When Al3Bi5Cl12 (R-3c, hexagonal axes, 120 atoms per cell, diffraction) is measured, the cell volume V is 3667 Å³.
When TiZn2O4 (P4322, Z = 4, diffraction) is measured, the cell volume V is 302.6 Å³.
Researchers measured ZnAl2O4 (spinel, Fd-3m, Z = 8) and found that its cell volume V is 529.5 Å³.
When NiSb2 (Pnnm, Z = 2, diffraction) is measured, the cell volume V is 125.7 Å³.
Researchers measured CeIrSn (P-62m, 9 atoms per cell) and found that its cell volume V is 195.3 Å³.
Researchers measured AlSb (F-43m, Z = 4, 300 K) and found that its cell volume V is 231.5 Å³.
Researchers measured TcBr3 (Pmmn, 16 atoms per cell, single crystal, single-crystal X-ray diffraction) and found that its cell volume V is 422.1 Å³.
When ZnTeH4N2 (P21, Z = 2, 293 K, diffraction) is measured, the cell volume V is 210.4 Å³.
Researchers measured Ti (P63/mmc, 2 atoms per cell, 293 K) and found that its cell volume V is 35.3 Å³.
Researchers measured H12PtC6N4Cl2 (P-1, Z = 1, 100 K, diffraction) and found that its cell volume V is 278.7 Å³.
Researchers measured GeV4S8 (F-43m, Z = 4, 300 K, diffraction) and found that its cell volume V is 900 Å³.
Researchers measured Fe2B (CuAl2 type (C16), I4/mcm, 12 atoms per cell) and found that its cell volume V is 110.3 Å³.
When UH6C5O6 (P21/c, Z = 4, 298 K, diffraction) is measured, the cell volume V is 793.9 Å³.
Researchers measured CoCr2O4 (spinel, Fd-3m, 56 atoms per cell) and found that its cell volume V is 575.7 Å³.
When Ba(CdSb)2 (P-3m1, 5 atoms per cell, single crystal, single-crystal X-ray diffraction) is measured, the cell volume V is 159.2 Å³.
When La8Nb7S22 (Ccc2, Z = 4, diffraction) is measured, the cell volume V is 3104 Å³.
Researchers measured Eu(AlSi)2 (P-3m1, 5 atoms per cell, single crystal, 298 K, single-crystal X-ray diffraction) and found that its cell volume V is 109.6 Å³.
Researchers measured Zn2PN3 (Cmc21, Z = 4, powder X-ray diffraction) and found that its cell volume V is 252.9 Å³.
When CdH4CSeN (Pbca, 64 atoms per cell, diffraction) is measured, the cell volume V is 806.2 Å³.
Researchers measured OsSe2 (C2 (pyrite type), Pa-3, Z = 4) and found that its cell volume V is 208.5 Å³.
Researchers measured CaAsH3O5 (Pbcn, 80 atoms per cell, diffraction) and found that its cell volume V is 885.4 Å³.
Researchers measured Na6Mg2(SO4)(CO3)4 (tychite, Fd-3, Z = 8, artificial crystals, X-ray powder diffraction) and found that its cell volume V is 2686 Å³.
Researchers measured LiInW2O8 (C2/c, Z = 4, 293 K, diffraction) and found that its cell volume V is 550.4 Å³.
When HfGeTe (P4/nmm, Z = 2, diffraction) is measured, the cell volume V is 127.3 Å³.
When Ag8GeS6 (Pna21, 60 atoms per cell, 298 K, powder XRD) is measured, the cell volume V is 1198 Å³.
Researchers measured BaYbCo4O7 (P31c, 26 atoms per cell, diffraction) and found that its cell volume V is 347.7 Å³.
When BaCuSi4O10 (P4/ncc, Z = 4, diffraction) is measured, the cell volume V is 893.4 Å³.
When La2O3 (Mn2O3 type, Ia-3, Z = 16, low-temperature form) is measured, the cell volume V is 1482 Å³.
Researchers measured Ba3NaRu2O9 (P63/mmc, Z = 2, 293 K, diffraction) and found that its cell volume V is 432.1 Å³.
When Rb2FeCuC6N6 (Fm-3m, 64 atoms per cell, diffraction) is measured, the cell volume V is 994 Å³.
When TiRu (Pm-3m, Z = 1) is measured, the cell volume V is 28.65 Å³.
Researchers measured BaHg (CsCl type, Pm-3m, 2 atoms per cell) and found that its cell volume V is 70.6 Å³.